r2SCAN gives Bi1 Cs2 O6 Re1 (R3) a mean atomic volume of 20.6 Å^3/atom.

r2SCAN gives Mg1 N6 Ti5 (C2/m) a mean atomic volume of 9.5 Å^3/atom.

PBE gives Al4 Pt1 (I4/mmm) a mean atomic volume of 15.8 Å^3/atom.

r2SCAN+rVV10 gives Ba3 Ir4 Na1 (P63/mmc) a mean atomic volume of 28.4 Å^3/atom.

PBEsol gives hcp Zn (P63/mmc) (+3% biaxial strain in the (11-20) plane) a mean atomic volume of 15.0 Å^3/atom. Experimentally, unstrained Zn (P63/mmc) has a volume of 15.21 Å³/atom (diffraction).

PBEsol predicts that B6 Mo2 Ti1 (R-3m) has a mean atomic volume of 8.5 Å^3/atom.

MEAM (force field) gives body-centered cubic Ag a mean atomic volume of 16.5 Å^3/atom. As measured, Ag (Fm-3m) has a volume of 17.06 Å³/atom (diffraction).

PBEsol gives C2 Si1 Ti1 (P-4m2) a mean atomic volume of 11.6 Å^3/atom.

r2SCAN+rVV10 predicts that CsAgCdTe2 (I-4m2) has a mean atomic volume of 33.1 Å^3/atom.

r2SCAN+SOC predicts that Ca1 In2 (P63/mmc) has a mean atomic volume of 27.0 Å^3/atom.

PBE predicts that AlB2-type HfB2 has a mean atomic volume of 9.9 Å^3/atom. When HfB2 (P6/mmm) is measured, the volume is 9.90 Å³/atom (diffraction).

rev-vdW-DF2 predicts that SrPbO2 (P21/m) has a mean atomic volume of 19.6 Å^3/atom.